First-principles data

| formula | symmetry | system | functional | average volume per atom [Å³ per atom] | experimental value |
|---|---|---|---|---|---|
| K2CuAl13Te20 | P1, no. 1 | - | r2SCAN+rVV10 | 32 | - |
| cotunnite-type SnCl2 | Pnma, no. 62 | - | r2SCAN+rVV10 | 26 | volume = 26.49 Å³/atom (diffraction) |
| K2TiTeO6 | Fm-3m | - | r2SCAN+D3(BJ) | 12 | - |
| WMo2S4Te2 | Cm, no. 8 | uniaxial strain ∥ [010]: +1% | PET-OMat-S+D3(BJ) (machine-learned potential) | 20 | - |
| La3Ga4Sn2 | C2/m, no. 12 | - | DFT (PBEsol) | 25 | - |
| LaYSbBi | R3m, no. 160 | - | HSE06 hybrid DFT | 33 | - |
| VW3O8 | Pmmn, no. 59 | - | r2SCAN meta-GGA | 11 | - |
| Co4PdNi | Cm, no. 8 | - | MACE-MPA-0 (machine-learned potential) | 12 | - |
| CaLaMgSn | F-43m | - | r2SCAN meta-GGA | 30 | - |
| Sr2LaCu2GaO7 | Ima2, no. 46 | - | r2SCAN meta-GGA | 13 | - |
| HoNiSb | F-43m | - | DFT (PBE) | 21 | volume = 20.46 Å³/atom (diffraction) |
| MoB2 | P6_3/mmc, no. 194 | - | r2SCAN meta-GGA | 9 | MoB2 (P6/mmm): volume = 8.36 Å³/atom (diffraction) |
| CH8GaN | C2/c, no. 15 | - | r2SCAN+rVV10 | 9 | volume = 10.07 Å³/atom (150 K, diffraction) |
| Nb4CoAs | P4/mcc | - | r2SCAN meta-GGA | 16 | - |
| Ba3GeAlSn2 | Imm2, no. 44 | - | r2SCAN meta-GGA | 35 | - |
| Na2Mg5InSn2 | P6_3/mmc, no. 194 | - | r2SCAN meta-GGA | 27 | - |